Computed values

Within r2SCAN+rVV10, MoPt2-type VPt2 (remark: doubtful: it includes the strain energy of another functional's geometry) is found to have a formation energy from the elements of -0.60 eV per atom. Experimentally, VPt2 (Immm) has a formation enthalpy of -111.6 kJ/mol (direct synthesis calorimetry at 1473 K). Within PET-OMat-S (machine-learned potential), tetragonal YTiGa (P4/nmm) is found to have a formation energy from the elements of -0.43 eV per atom. Within DFT (PBEsol), cubic Ti3AuN (Pm-3m) is found to have a formation energy from the elements of -1.13 eV per atom. Within r2SCAN meta-GGA, KMgBi (P4/nmm) is found to have a formation energy from the elements of -0.63 eV per atom. Within r2SCAN+D4, monoclinic SbBO3 (P21) is found to have a formation energy from the elements of -1.96 eV per atom. TaSiC2 (P3m1) was studied in rev-vdW-DF2, where its formation energy from the elements equals -0.02 eV per atom. Li2N (Fm-3m) was studied in r2SCAN meta-GGA, where its formation energy from the elements equals -0.14 eV per atom. hexagonal ScBe3P3 (P63/mmc) was studied in r2SCAN+rVV10, where its formation energy from the elements equals -0.70 eV per atom. RbErO2 (R-3m) was studied in r2SCAN+rVV10, where its formation energy from the elements equals -3.07 eV per atom. monoclinic NaAsSe2 (Cc) was studied in r2SCAN+rVV10, where its formation energy from the elements equals -0.64 eV per atom. Within r2SCAN meta-GGA, hexagonal MgZn7 (P-6m2) is found to have a formation energy from the elements of 0.00 eV per atom. Within r2SCAN+U, orthorhombic BaFe4O5 (Immm) is found to have a formation energy from the elements of -1.69 eV per atom.